crystal, space group, system, measured, method, result
AlB2-type VB2, P6/mmm, -, -, DFT-PBEsol, elastic constant C33 513.7 GPa; elastic constant C44 241.7 GPa; highest zone-centre vibration of the computed cell 941.3 cm⁻¹; Poisson's ratio (Hill average) 0.167; longitudinal speed of sound in a polycrystal 11.06 km/s; transverse speed of sound in a polycrystal 6.994 km/s
zinc silicon nitride, "R3m, rhombohedral", "(0001) biaxial strain, ε = -4.5%", -, DFT-PBEsol, "elastic constant C33 468.9 GPa; elastic constant C44 72.13 GPa; energy relative to the unstrained cell 59.91 meV/atom; mean in-plane stress, positive in tension -21.06 GPa; Poisson's ratio (Hill average) 0.318; longitudinal speed of sound in a polycrystal 8.452 km/s"
CuTlTe2, "I-42d, tetragonal", -, -, DFT-PBEsol, elastic constant C33 59.96 GPa; elastic constant C44 23.20 GPa; Poisson's ratio (Hill average) 0.335; longitudinal speed of sound in a polycrystal 3.106 km/s; transverse speed of sound in a polycrystal 1.548 km/s; elastic Debye temperature 165.3 K
wurtzite aluminum nitride, -, at 8 GPa, "AlN (P63mc) at ambient pressure: C33 388.5 GPa (single crystal, 300 K), transverse speed of sound 6.4 km/s (from the single-crystal elastic constants), Debye temperature 950 K; AlN (hexagonal, P63mc) at ambient pressure: Poisson's ratio 0.25 (ceramic); AlN (wurtzite, P63mc) at ambient pressure: C44 120 GPa (300 K), longitudinal speed of sound 10127 m/s", DFT-PBEsol, elastic constant C33 378.3 GPa; elastic constant C44 114.1 GPa; Poisson's ratio (Hill average) 0.279; longitudinal speed of sound in a polycrystal 10.78 km/s; transverse speed of sound in a polycrystal 5.969 km/s; elastic Debye temperature 916.7 K